First-principles data

Calculations on L12 FeNi3 with r2SCAN+D3 yield a spin moment of Fe of 3.17 μB and a spin moment of Ni of 0.80 μB. Experiment gives it an ordered moment of 2.97 μB (Cu3Au type (L1_2), for Fe, 298 K, neutron diffraction and magnetization) and an ordered moment of 0.62 μB (Cu3Au type (L1_2), for Ni, 298 K, neutron diffraction and magnetization).
With BEEF-vdW, we obtain for CdI2-type iron diiodide a spin moment of Fe of 3.44 μB. Measurements on it find an ordered moment of 3.7 μB (for Fe).